crystal	space group	system	experimental value	theory	remark	result
Sn2Ga4Mn6Ca	Amm2	-	-	DFT-r2SCAN	-	average volume per atom 17 Å³/atom
SeIBr	Cm	gap: HSE06, wavelength: 589, thickness: 500	-	r²SCAN with independent particles and HSE06's gap	-	electronic contribution to the relative permittivity at the independent-particle level 8.89
HeSiO2	P-4m2	-	-	PBE0	-	heat of formation -2.0 eV/atom
VMn2LiO6	R3	-	-	r²SCAN+U	-	average volume per atom 9 Å³/atom
AuAgMg2	P4/mmm	-	-	vdW-DF-C09	-	average volume per atom 18 Å³/atom
CrMn2KO6	Cmcm	-	-	r²SCAN+U	-	average volume per atom 14 Å³/atom
SnF3	R-3	-	-	r²SCAN+rVV10	-	average volume per atom 16 Å³/atom
CsO	Immm	-1.2% biaxial strain in the (001) plane	unstrained CsO (Immm): volume = 26.11 Å³/atom (diffraction)	DFT-r2SCAN	-	average volume per atom 26 Å³/atom
beta-Si3N4	-	at 10 GPa	-	DFT-r2SCAN	-	harmonic average of the effective mass of holes over crystal directions 0.989 mₑ
Li2NaSb	Fm-3m	-	-	DFT-PBEsol	-	Voigt–Reuss–Hill shear modulus 24.88 GPa; isotropic Young's modulus in the Voigt–Reuss–Hill (VRH) scheme 58.78 GPa; C11 52.42 GPa; C12 19.92 GPa; C44 33.10 GPa
rock salt TiC	Fm-3m	+0.8% biaxial strain in the (110) plane	-	rVV10	-	average DOS within approximately ±0.2 eV of the Fermi level 0.153 states/eV per atom; mean Fermi velocity ⟨v_F⟩ 5.527 10⁵ m/s; polarization-averaged intraband plasma energy 3.539 eV; product of resistivity and electron mean free path, averaged over directions 23.73 10⁻¹⁶ Ω m²; total energy per atom referenced to zero strain 2.010 meV per atom; mean in-plane stress σ_∥ (positive = tensile) 4.065 GPa
hcp Cu	-	(0001) slab, 6.3 Å film	-	DFT-PBE	-	slab thickness d between the centres of the outermost atoms 4.158 Å; minimum nearest-neighbour distance 2.557 Å
MnLiSe2	P3m1	-	-	DFT-r2SCAN	-	crystallographic density D_x 3.80 g/cm3; decomposition energy (negative if stable) 182 meV per atom; cohesive energy per atom 3.31 eV/atom; DOS(E_F) 0.48 per eV per atom
Sn2In5	R-3m	-	-	r²SCAN+rVV10	-	average volume per atom 26 Å³/atom
MnZr2Hf3Sb3	P63/mcm	-	-	r²SCAN+rVV10	-	maximum local magnetic moment 2.58 μ_B; saturation magnetic polarisation J_s 0.10 T; absolute spin polarisation at the Fermi level 11 %; energy gain of the FM state over the most stable alternative spin configuration 30.1 meV per magnetic atom
SnCs2I2Cl2	Fmm2	-	-	DD-r²SCANH with spin-orbit coupling	-	offset of the lowest direct gap above the band gap computed with DD-r²SCANH 0.01 eV
Ni2La3Ge3	Cmcm	-	-	DFT-PBE	-	total magnetic moment per atom 0.0 μ_B/atom
Pu3Na5O12	P-6	-	-	DFT-r2SCAN	the magnetic order is undecided	maximum local magnetic moment 1.64 μ_B; saturation magnetic polarisation J_s 0.20 T; absolute spin polarisation at the Fermi level 100 %; energy gain of the FM state over the most stable alternative spin configuration 0.0 meV per magnetic atom
NiZr4S8	C2/m	-	-	PBEsol+DMFT at 600 K with a fixed double counting, paramagnetic	-	PM-state E_gap (DMFT) 0.0 eV; largest equal-time local moment along one axis in DMFT 1.00 μ_B; largest long-lived local moment along one axis in paramagnetic DMFT 0.1 μ_B
Ti2O3	Fddd	-	Ti2O3 (R-3c): cohesive energy = 6.641 eV per atom (heats of formation); Ti2O3 (corundum type, R-3c): density = 4486 kg/m³	DFT-r2SCAN	-	crystallographic density D_x 4.52 g/cm3; cohesive energy per atom 6.70 eV/atom; DOS(E_F) 0.381 per eV per atom
Cd3Zn3B4O12	R3	ion: Mn2+, site: Cd	-	a hybrid's calculation of manganese's light (HSE06 ΔSCF on r²SCAN+U's structure, scaled to measurement)	-	emission energy E_em of Mn²⁺ 2.00 eV
TaSi2	P3212	neutral Ta vacancy defect (VTa), 27-atom cell	-	DFT-PBEsol	-	average DOS within approximately ±0.4 eV of the Fermi level 0.292 states/eV per atom
WC-type NbN	P-6m2	at 3 GPa	NbN (P-6m2) at ambient pressure: volume = 10.44 Å³/atom (diffraction)	PET-OMat-S (machine-learned potential)	-	average volume per atom 11 Å³/atom
SnEuK2I6	C2	-	-	DFT-r2SCAN	-	heat of formation -1.4 eV/atom